DFT-r2SCAN predicts that Ca$_3$InN$_3$ in No. 63 has a per-axis rms displacement of Ca atoms from equilibrium at 0 K of 0.048 angstrom, a per-axis rms displacement of In atoms from equilibrium at 0 K of 0.037 angstrom and a per-axis rms displacement of N atoms from equilibrium at 0 K of 0.061 angstrom.

r2SCAN+rVV10 gives Cs$_2$CuNbSe$_4$ in No. 70 (300 K) a cubic anharmonic force as a percentage of the harmonic force at classical thermal displacements of 21, a Γ$_{4ph}$ as a percentage of Γ$_{total}$ for heat-carrying phonons of 13 and an off-diagonal contribution to lattice thermal conductivity in percent of 13.

evGW0@r2SCAN predicts that C$_{12}$H$_{14}$N$_4$O$_6$Zn in No. 2 has a theoretical band gap of 5.80 eV.

r2SCAN+rVV10 predicts that Sr$_2$CuAl in No. 160 has an interband part of Im ε(ω) at a photon energy of 3 eV of 3.1 and an interband part of Im ε(ω) at a photon energy of 5 eV of 2.8.

DFT-r2SCAN predicts that titania in No. 40 (fixed GeO$_2$ cell) has an onset energy of strong light absorption (abs. coeff. 10/μm) of 4.643 eV, a reflectance at 589 nm of 11.39 %, a refractive index at a wavelength of 589 nm of 2.019, a 589 nm extinction coefficient of 0.000, a refractive index at a wavelength of 193 nm of 2.010 and a 193 nm extinction coefficient of 1.076. When unstrained TiO2 (phase not stated) is measured, the refractive index is 2.9 (at 488 nm, 298 K).

DFT-r2SCAN gives ScHf$_5$Si$_4$ in No. 83 a net magnetic moment μ of 0.08 μ_B/atom.

DFT-HSE06 predicts that FrTe$_2$O$_6$ in No. 166 has a theoretical band gap of 1.47 eV.

r2SCAN + SOC predicts that electron transport in Bi$_6$GeSe$_{10}$ in No. 166 (remark: The undoped crystal's own electrons and holes change the coefficient by 10 μV/K or more up to 10¹⁸ per cm³ at 300 K, up to 10¹⁹ at 600 K and up to 10¹⁹ at 900 K, and the second set's often at heavier doping and lower temperature too. Those values hang on the gap, and on giving electrons and holes the same relaxation time. r2SCAN usually makes a gap too narrow. HSE06 gives these bands a gap of 0.18 eV) has a S (900 K, doping 1e+19 cm⁻³) of -110 μV/K and a S (900 K, doping 1e+20 cm⁻³) of -121 μV/K.

DFT-r2SCAN predicts that Y$_2$RhIr$_3$Si$_4$ in No. 115 has a Si 3p orbital occupancy per atom of 2.8 and an E$_F$-referenced center of mass of the occupied Si 3p partial DOS of -4.21 eV.

r2SCAN with the coupling to phonons gives Ti$_3$AlO in No. 63 a r2SCAN Sommerfeld coefficient of 8.76 mJ/(mol K²).

DFT-HSE06 gives ReB3 in R-3m (+3% biaxial strain in the (0001) plane) a D(E) averaged from about 0.2 eV below to about 0.2 eV above E$_F$ of 0.256 states/eV per atom.

r2SCAN+rVV10 gives Sn$_3$S$_4$Te$_2$ in No. 156 an E$_f$ of -0.37 eV/atom.

r2SCAN+U gives RbCu2UBr8 in P-1 a Cu atomic magnetic moment μ(Cu) of -0.28 Bohr magnetons and a U atomic magnetic moment μ(U) of 1.95 Bohr magnetons.

DFT-HSE06 gives CuTeF$_6$ in No. 2 an ε$_∞$ of 2.80, an optical index n of 1.67, a birefringence of 0.115, a normal-incidence reflectance below the band gap of 0.063 and an α$_e$ of 10.3 Å³ per formula unit.

DFT-HSE06 predicts that SrCdCoF$_6$ in No. 163 has a theoretical direct band gap of 4.38 eV.

DFT-r2SCAN predicts that BaFeSn in No. 51 has a V/N of 30.0 Å³/atom.

DFT-HSE06 gives Ag$_{24}$NiSb$_7$O$_{32}$ in No. 5 a theoretical direct band gap of 0.67 eV.

DFT-r2SCAN predicts that HoPtF$_7$ in No. 14 has a m$_e$* (13° from c*) of 2.8 mₑ, an electron effective mass in a direction tilted 13 degrees from the a axis of 8.4 mₑ and an effective mass of electrons along the crystallographic b axis of 10 mₑ.

r2SCAN+rVV10 gives a film of BaAu$_2$O$_4$ (110) (I4$_1$/a) on Al$_2$O$_3$ (01$\bar{1}$2) (R$\bar{3}$c) a work of separation of 1.57 J/m2, a shortest nearest-neighbour distance across the interface of 1.80 angstrom and an interface dipole potential of 0.0203 eV.

PBE0 predicts that Al$_2$SiTe in No. 122 has a compression modulus of 59 GPa.

r2SCAN with HSE06 band edges gives gudmundite (FeSbS) a p-type doping limit above the VBM of -0.09 eV and an n-type doping limit below the CBM of -0.27 eV.

DFT-r2SCAN predicts that LaCoSi$_2$ in No. 63 has a V/N of 18.0 Å³/atom.

r2SCAN with HSE06 band edges predicts that the O self-interstitial (O$_\text{i}$) in Bi$_3$TaO$_7$ in No. 2 (remark: further charges may be stable) has a (0/2-) thermodynamic transition level above the valence band edge of 1.03 eV and a (0/2-) thermodynamic transition level below the conduction band edge of 2.69 eV.

r2SCAN+rVV10 gives K$_2$SrCeSe$_4$ in No. 10 a r.m.s. amplitude of vibration of cerium parallel to the a axis at 298 K of 0.089 angstrom, a Ce rms displacement from equilibrium along b, ⟨u_b²⟩^(1/2), at 298 K of 0.084 angstrom, a root mean square atomic displacement (Ce, ∥ c, 298 K) of 0.098 angstrom, a r.m.s. amplitude of vibration of selenium parallel to the a axis at 298 K of 0.105 angstrom, a Se rms displacement from equilibrium along b, ⟨u_b²⟩^(1/2), at 298 K of 0.104 angstrom and a root mean square atomic displacement (Se, ∥ c, 298 K) of 0.107 angstrom.

r2SCAN with HSE06 band edges gives a Ca vacancy (VCa) in CaMgGe in No. 62 (in the growth regime where the defect forms most readily) an E$_{form}$ (E$_F$ at midgap) of 0.88 eV.

DFT-r2SCAN predicts that CaAu$_3$Ge in No. 107 has an optical absorption per unit volume of a small spherical particle in water between 400 and 700 nm of 24 μm²/μm³ and an optical absorption per unit volume of a small spherical particle in water between 700 and 1350 nm of 6.3 μm²/μm³.

r2SCAN+rVV10 predicts that bismuth(III) selenide in No. 186 has a V/N of 29.3 Å³/atom. Experimentally, Bi2Se3 (R-3m) has a volume of 28.38 Å³/atom (diffraction).

DFT-r2SCAN predicts that LaPt$_2$SnSb in No. 129 has a N(E$_F$) of 0.37 per eV per atom.

r2SCAN with HSE06 band edges gives Pb on the Nb site (PbNb) in Pb$_2$NbO$_2$(SeO$_3$)$_2$Cl in No. 4 (remark: further charges may be stable) a ZPL of the conduction-band-to-defect transition (initial charge state 0) of 2.54 eV, a relaxation energy for electron capture in charge state 0 of 1.05 eV, a mean phonon energy E$_{ph}$ for capture of an electron by the 0 charge state of 44 meV, a Huang–Rhys factor (lower bound) for electron capture in the 0 charge state of 23.7, a classical barrier for electron capture by multiphonon emission at a center of charge 0 of 0.54 eV and a luminescence band maximum for radiative capture of an electron by the defect with charge 0 of 1.50 eV.

DFT-r2SCAN predicts that Y2Pd3In5 in Cmc21 has an average Bader volume of Y of 16.7 Å3, an average Bader volume of Pd of 23.4 Å3 and an average Bader volume of In of 22.3 Å3.

r2SCAN+rVV10 predicts that Li$_2$LaPaTe$_4$ in No. 10 has a N(E$_F$) including spin-orbit coupling of 0.51 per eV per atom.

r2SCAN+rVV10 gives Li$_2$CaRuCl$_8$ in No. 2 an average Bader charge of Li of 0.90 e, an average Bader charge of Ca of 1.61 e, an average Bader charge of Ru of 1.42 e and an average Bader charge of Cl of -0.60 e.